Simulation summary

- BaCu2Se2 (space group I4/mmm): LDA cell volume per atom 20.1 Å³/atom [experiment: volume = 21.52 Å³/atom (diffraction)]
- Heusler ScCu₂In (space group Fm-3m): LDA cell volume per atom 15.1 Å³/atom [experiment: volume = 16.09 Å³/atom (diffraction)]
- zinc-blende ZnS, -0.75% uniaxial strain along [111]: PBE cell volume per atom 20.1 Å³/atom [experiment: unstrained ZnS (F-43m): volume = 19.78 Å³/atom (diffraction)]
- ordered K₀.₇₅Na₀.₂₅Ge (space group Cmcm): r²SCAN cell volume per atom 30.8 Å³/atom